{"formula": "ordered Hf0.5Zr1.5Pt", "sg": "P4mm", "xc": "r²SCAN", "volume [Å³ per atom]": 19.8}
{"formula": "Pd1 Sb3 Sr2", "sg": "Pmm2", "xc": "r2SCAN+rVV10", "volume [Å³ per atom]": 30.0}
{"formula": "Ag2BiSbTe4", "sg": "P2/m", "xc": "r2SCAN+rVV10", "volume [Å³ per atom]": 28.5}
{"formula": "Ac1 Mg2 N4 V1", "sg": "Pmn2_1", "xc": "r²SCAN", "volume [Å³ per atom]": 14.4}
{"formula": "Au1 H3 Rb4", "sg": "Pmmm", "xc": "r2SCAN+rVV10", "volume [Å³ per atom]": 30.8}
{"formula": "CsCaP", "sg": "P4/nmm", "case": "+1% biaxial strain in the (001) plane", "xc": "PET-OMat-S (machine-learned potential)", "volume [Å³ per atom]": 35.9}
{"formula": "Hf1 Sb1 Se4", "sg": "C2/m", "case": "without spin polarization", "xc": "r2SCAN+rVV10", "volume [Å³ per atom]": 26.9}
{"formula": "O5 Ru1 W1", "sg": "Amm2", "case": "-0.75% (100) biaxial strain", "xc": "PET-OMat-S (machine-learned potential)", "volume [Å³ per atom]": 13.2}
{"formula": "Co1 Cu1 H6 K2", "sg": "P-3m1", "xc": "r²SCAN", "volume [Å³ per atom]": 12.5}
{"formula": "Hg2 Mg1 Se6 Zn3", "sg": "P3m1", "xc": "PET-OMAD-S+D3(BJ) (machine-learned potential)", "volume [Å³ per atom]": 24.2}
{"formula": "Ba3Sc2HfO9", "sg": "P-3m1", "xc": "r²SCAN", "volume [Å³ per atom]": 14.6}
{"formula": "CrB-type strontium monosilicide", "sg": "Cmcm", "xc": "r²SCAN", "volume [Å³ per atom]": 27.7, "experiment": "volume = 27.64 Å³/atom (diffraction)"}